First-principles data

DFT (PBEsol) gives LiCd$_2$P$_2$ (lithium cadmium phosphide) (I4/mmm, No. 139) (remark: without LO-TO splitting) a highest optical phonon frequency at Γ of 261 cm⁻¹.

DFT (r2SCAN) gives CsCl-type RhAl (under 6 GPa) (remark: without LO-TO splitting) a highest optical phonon frequency at Γ of 310 cm⁻¹.

DFT (PBEsol) gives LiC (Immm) (remark: without LO-TO splitting) a highest optical phonon frequency at Γ of 1888 cm⁻¹. As measured, LiC (Immm) has a highest zone-centre phonon of 1872 cm⁻¹ (powder, Raman at room temperature).

DFT (PBEsol) predicts that cubic perovskite CsHgF$_3$ (Pm-3m, No. 221) (remark: without LO-TO splitting) has a highest optical phonon frequency at Γ of 361 cm⁻¹.

DFT (PBE) gives CsCl-type RhIn (remark: without LO-TO splitting) a highest optical phonon frequency at Γ of 166 cm⁻¹.

DFT (r2SCAN) gives NaCa$_4$(BO$_3$)$_3$ (P1, No. 1) (remark: without LO-TO splitting) a highest optical phonon frequency at Γ of 1308 cm⁻¹.

AM05 gives B2 ZnY (Pm-3m) (remark: without LO-TO splitting) a highest optical phonon frequency at Γ of 150 cm⁻¹.

DFT (PBEsol) gives C15 Laves phase TaV$_2$ (under uniaxial strain of +2% in the [001] direction, other dimensions fixed) (remark: without LO-TO splitting) a highest optical phonon frequency at Γ of 358 cm⁻¹.

DFT (PBEsol) gives zircon-type HfSiO$_4$ (remark: without LO-TO splitting) a highest optical phonon frequency at Γ of 1017 cm⁻¹. In the lab, HfSiO4 (I41/amd) shows a highest zone-centre phonon of 1018 cm⁻¹ (Raman spectroscopy).

DFT (PBEsol) predicts that LuN (Fm-3m) (remark: without LO-TO splitting) has a highest optical phonon frequency at Γ of 235 cm⁻¹. In the lab, LuN (Fm-3m) shows a highest zone-centre phonon of 273 cm⁻¹ (film, far-infrared FTIR).

DFT (r2SCAN) predicts that Na3TeF (P63/mmc) (remark: without LO-TO splitting) has a highest optical phonon frequency at Γ of 360 cm⁻¹.

DFT (LDA) predicts that B2NP (P3m1) (remark: without LO-TO splitting) has a highest optical phonon frequency at Γ of 974 cm⁻¹.

r2SCAN+rVV10 gives cubic CsK$_2$Sb (remark: without LO-TO splitting) a highest optical phonon frequency at Γ of 114 cm⁻¹.

DFT (r2SCAN) predicts that TlAgHfTe$_3$ (thallium silver hafnium telluride) (P2$_1$/m, No. 11) (remark: without LO-TO splitting) has a highest optical phonon frequency at Γ of 167 cm⁻¹.

DFT (r2SCAN) gives LiScSe$_2$ (lithium scandium selenide) (P3m1, No. 156) (remark: without LO-TO splitting) a highest optical phonon frequency at Γ of 377 cm⁻¹.

PET-OMAD-S (machine-learned potential) predicts that the Zr-Ni-Al compound ZrNi$_2$Al (Fm-3m, No. 225) (remark: without LO-TO splitting) has a highest optical phonon frequency at Γ of 285 cm⁻¹.

DFT (r2SCAN) gives CaPb3F8 (Pm-3m) (remark: without LO-TO splitting) a highest optical phonon frequency at Γ of 351 cm⁻¹.

PET-OMAD-S (machine-learned potential) predicts that NbRuSb (F-43m) (on the lattice of NbFeSb) (remark: without LO-TO splitting) has a highest optical phonon frequency at Γ of 283 cm⁻¹.

PET-OMAD-S (machine-learned potential) gives MoP (molybdenum phosphide) (P-6m2, No. 187) (uniaxial strain ∥ [11-20]: -1%) (remark: without LO-TO splitting) a highest optical phonon frequency at Γ of 402 cm⁻¹. Experimentally, unstrained MoP (P-6m2) has a highest zone-centre phonon of 409 cm⁻¹ (single crystal, Raman at room temperature).

DFT (r2SCAN) gives LiBaCoH$_6$ (lithium barium cobalt hydride) (Cm, No. 8) (remark: without LO-TO splitting) a highest optical phonon frequency at Γ of 1838 cm⁻¹.

MACE-MPA-0 (machine-learned potential) gives PbGaSnH (lead gallium tin hydride) (P3m1, No. 156) (remark: without LO-TO splitting) a highest optical phonon frequency at Γ of 1265 cm⁻¹.

DFT (r2SCAN) gives KCu2AsS4 (I-42m) (remark: without LO-TO splitting) a highest optical phonon frequency at Γ of 389 cm⁻¹.

DFT (PBE) predicts that TiNbGe$_4$ (titanium niobium germanide) (F222, No. 22) (remark: without LO-TO splitting) has a highest optical phonon frequency at Γ of 278 cm⁻¹.

r2SCAN+rVV10 gives SiAsBr (P21/m) (remark: without LO-TO splitting) a highest optical phonon frequency at Γ of 543 cm⁻¹.

DFT (PBEsol) predicts that cristobalite-type BPO$_4$ (I-4, No. 82) ((100)-plane biaxial strain: -1.5%) (remark: without LO-TO splitting) has a highest optical phonon frequency at Γ of 1099 cm⁻¹.

DFT (PBEsol) gives the Au-Ag-Cd compound AuAgCd$_2$ (Fm-3m, No. 225) (remark: without LO-TO splitting) a highest optical phonon frequency at Γ of 133 cm⁻¹.

PET-MAD-S 1.6 (machine-learned potential) predicts that TiHfCP (P3m1, No. 156) (remark: without LO-TO splitting) has a highest optical phonon frequency at Γ of 585 cm⁻¹.

DFT (PBEsol) predicts that fluorite-type LuH$_2$ ((111)-plane biaxial strain: +0.5%) (remark: without LO-TO splitting) has a highest optical phonon frequency at Γ of 1201 cm⁻¹. When unstrained LuH2 (Fm-3m) is measured, the highest zone-centre phonon is 1200 cm⁻¹ (powder, Raman spectroscopy).

r2SCAN+rVV10 predicts that CsBa$_2$LuS$_4$ (cesium barium lutetium sulfide) (Cmmm, No. 65) (remark: without LO-TO splitting) has a highest optical phonon frequency at Γ of 263 cm⁻¹.

DFT (r2SCAN) gives ordered W$_{0.5}$Mo$_{0.5}$Si$_2$ (Cmmm, No. 65) (remark: without LO-TO splitting) a highest optical phonon frequency at Γ of 448 cm⁻¹.

PBE+D3(BJ) predicts that ordered Cd$_{0.5}$Zn$_{0.5}$S (P-4m2, No. 115) ((001)-plane biaxial strain: -1.2%) (remark: without LO-TO splitting) has a highest optical phonon frequency at Γ of 313 cm⁻¹.

DFT (LDA) predicts that WRu2Al (Fm-3m) (remark: without LO-TO splitting) has a highest optical phonon frequency at Γ of 317 cm⁻¹.